Within MACE-MPA-0 (machine-learned potential), Ta2PtAl3 (R-3m) is found to have a lowest optical phonon at the zone centre (negative if imaginary) of 58.82 cm⁻¹.

GaAlPSb (P-4m2) (at 3 GPa) was studied in GGA-PBEsol, where its lowest optical phonon at the zone centre (negative if imaginary) equals 51.86 cm⁻¹, its mean lattice thermal conductivity at 300 K equals 19.09 W/(m K), its lattice thermal conductivity across the c axis at 300 K equals 22.02 W/(m K), its lattice thermal conductivity along the c axis at 300 K equals 13.22 W/(m K) and its mean lattice thermal conductivity at 300 K with a single isotope of each element equals 19.49 W/(m K).

rhombohedral niobium disulphide (R-3m, No. 166) was studied in r²SCAN+D3(BJ), where its lowest optical phonon at the zone centre (negative if imaginary) equals 219.4 cm⁻¹.

trigonal lithium metaaluminate (P3m1, No. 156) was studied in GGA-PBEsol, where its lowest optical phonon at the zone centre (negative if imaginary) equals 263.5 cm⁻¹, its mean lattice thermal conductivity at 300 K equals 27.59 W/(m K), its lattice thermal conductivity across the c axis at 300 K equals 34.10 W/(m K), its lattice thermal conductivity along the c axis at 300 K equals 14.59 W/(m K) and its mean lattice thermal conductivity at 300 K with a single isotope of each element equals 28.37 W/(m K). Experimentally, LiAlO2 (P41212) has a thermal conductivity of 13.5 W/(m K) (300 K, experimental value quoted from Ortiz et al.).